DFT results

Calculations on BaAu4Bi2 in I4/mmm, #139 with r2SCAN+rVV10 yield a calculated band gap of 0.00 eV.

With r2SCAN meta-GGA, we obtain for Sr2CuAu3Zn4 in P-4m2, #115 a hyperbolic window width of 0.00 eV and an interband ε2 averaged over 800–2500 nm of 36.

Calculations on NiSbO(PO4)2 in Pnma, #62 with HSE06 hybrid DFT yield a calculated Eg (direct) of 2.19 eV and a calculated Eg (with SOC) of 2.19 eV.

Calculations on a B substitutional on Ga (B_Ga) in GaAs (in the growth limit that most favours this defect) with r2SCAN with HSE06 band edges yield a defect formation energy E^f for a mid-gap Fermi level of 1.05 eV.

Calculations on CmCd3P3 in P63/mmc, #194 with HSE06 hybrid DFT yield a calculated band gap of 1.15 eV.

Calculations on Li3PdF6 in R-3, #148 with r2SCAN shifted to the HSE06 gap yield a n(E ⊥ c) at 589 nm of 1.88 and an index of refraction along c at a wavelength of 589 nm of 1.75.

With r2SCAN meta-GGA, we obtain for CrCo2Ir in Ama2, #40 an electric field gradient Vzz at Cr of 2.36 ×10²¹ V/m², an asymmetry parameter η of the Cr EFG tensor of 0.03, a magnitude of the Cr quadrupole coupling constant of 8.55 MHz and a highest pure quadrupole resonance frequency of chromium of 4.27 MHz.

With DFT (PBEsol), we obtain for Ca2O5I in C2, #5 a volume of 15.7 Å^3/atom.

Calculations on LaAuSn in P63/mmc, #194 with r2SCAN meta-GGA yield a volume-normalised absorption cross-section of a small spherical particle in water over 400–700 nm of 18 μm²/μm³ and a volume-normalised absorption cross-section of a small spherical particle in water over 700–1350 nm of 5.5 μm²/μm³.

Calculations on C26H16Te2 in P2/c, #13 with HSE06+D3(BJ) (remark: doubtful: it includes the strain energy of another functional's geometry) yield a formation enthalpy of 0.09 eV per atom.

With r2SCAN meta-GGA, we obtain for La4CoAg3 in P4/mmm, #123 a ħω_p of 3.69 eV, a r.m.s. Fermi speed of 3.94 ×10⁵ m/s, a ρλ of 15.6 ×10⁻¹⁶ Ω m², a smallest principal plasma frequency of 2.73 eV, a largest principal plasma frequency of 4.08 eV and a resistivity–mean free path product along the best axis of 13.1 ×10⁻¹⁶ Ω m².

With r2SCAN meta-GGA, we obtain for X2-Er2SiO5 a C11 of 233 GPa, a C12 of 62.7 GPa, a C13 of 81.5 GPa, a C22 of 188 GPa, a C23 of 13.2 GPa and a C33 of 198 GPa.

With r2SCAN + spin-orbit coupling, we obtain for Fr3Br2Cl in P-3m1 a spin-splitting energy ΔE (VB) of 0.00 meV, a coefficient α of the SOC-induced valence-band spin splitting of 0.00 eV Å, a conduction-band spin splitting of 0.00 meV and a conduction-band spin-splitting coefficient α of 0.00 eV Å.

With r2SCAN+rVV10, we obtain for C14H6Dy2K2O18 in P-1, #2 a bulk/shear modulus ratio of 2.11, a longitudinal sound velocity of 4.49 km/s, a transverse sound velocity of 2.42 km/s, a mean sound velocity vm of 2.70 km/s, a characteristic Debye temperature Θ of 358 K and a minimum lattice thermal conductivity κ_min of 1.0 W m⁻¹ K⁻¹.

With r2SCAN meta-GGA, we obtain for CaIr4B4 in P42/n, #86 a G-modulus of 72.9 GPa, a Young's modulus E of 198 GPa, a Poisson's ratio ν of 0.36, a volumetric mass density of 12.4 g/cm^3, a hydrostatic bulk modulus of 232 GPa and a Ranganathan–Ostoja-Starzewski anisotropy index of 1.0.

Calculations on Na2VF5 in C2/c with HSE06 hybrid DFT yield a calculated Eg (direct) of 3.79 eV.

With r2SCAN meta-GGA, we obtain for Cs4LiNp3O12 in Immm, #71 an E above hull of 50 meV atom⁻¹, a cohesive energy of 5.22 eV per atom, a volumetric mass density of 6.93 g/cm^3 and a formation energy with SOC of -2.679 eV per atom.

Calculations on the (010) facet of OsSeS in Pca21, #29 with r2SCAN meta-GGA yield a surface ionization potential (IP) of 5.02 eV.

In experiments on GaAl2N3 (alloy, P63mc), the band gap is 4.87 eV (film, optical transmittance and reflectance). With DFT (PBEsol), we obtain for GaAl2N3 in P63mc, #186 a calculated band gap of 3.14 eV.

Calculations on TlSrFe2Br8 in P1, #1 with HSE06 hybrid DFT yield a largest unsigned sphere-projected magnetic moment among iron sites of 3.91 Bohr magnetons and a largest unsigned sphere-projected magnetic moment among bromine sites of 0.17 Bohr magnetons.

With HSE06 hybrid DFT, we obtain for the (20-1) surface of BeSnAsP in Cc (ending in P over Sn, from the bulk band edges) a surface electron affinity χ of 4.11 eV.

With r2SCAN+rVV10, we obtain for Sr2EuSe3 in P-3m1, #164 a Eu magnetic moment of 6.85 Bohr magnetons.

With r2SCAN meta-GGA, we obtain for LaIr2Al2 in P4/nmm an interband ε2 averaged over 800–2500 nm of 27.

With r2SCAN shifted to the HSE06 gap, we obtain for Mg6SnO8 in Fm-3m, #225 a threshold energy for direct absorption of 10 per micrometer of 6.32 eV, an α_direct at λ = 589 nm of 0.00 per μm and a photovoltaic efficiency limit of a 0.5 μm film from direct optical transitions of 0.0 %.

With r2SCAN meta-GGA, we obtain for Au2CuAl in Fm-3m an average Bader charge of Au of -1.13 e, an average Bader charge of Cu of 0.32 e and an average Bader charge of Al of 1.94 e.

With r2SCAN meta-GGA, we obtain for chalcopyrite CdSiAs2 a K0 of 68 GPa.

Experimentally, In4Se3 (Pnnm) has a band gap of 0.65 eV (approximate). Calculations on In4Se3 in Pnnm, #58 with HSEsol yield a calculated band gap of 0.64 eV.

With HSE06 hybrid DFT, we obtain for Mg on Si's site next to interstitial Cu in α-quartz SiO2 in P3221 (remark: Mg_Si–Cu_i(0) can rearrange into a lower defect; Mg_Si–Cu_i can rearrange into a lower defect; the host may rearrange around Mg_Si(0)) a pairing energy (energy released on pairing) for neutral pair from neutral constituents of 8.23 eV.

With r2SCAN+rVV10, we obtain for a random mixed crystal of In0.889Al0.111As in F-43m, #216 a volume of 27.4 Å^3/atom.

Calculations on TiWCo4 in F-43m, #216 with r2SCAN meta-GGA yield a magnitude of the W spin magnetic moment with spin-orbit coupling of 0.47 Bohr magnetons, a magnitude of the Co spin magnetic moment with spin-orbit coupling of 1.64 Bohr magnetons and a net spin magnetisation including spin-orbit coupling of 6.71 μB per formula unit.

With r2SCAN meta-GGA, we obtain for β′-Mg9Si5 an rms thermal displacement of Mg atoms parallel to c at 298 K of 0.113 Å, a Mg RMS displacement ⊥ c at 298 K of 0.104 Å, an rms thermal displacement of Si atoms parallel to c at 298 K of 0.114 Å and a Si RMS displacement ⊥ c at 298 K of 0.089 Å.

Calculations on K5H4Cl in Immm, #71 with DD-PBE0 yield a calculated band gap of 6.49 eV.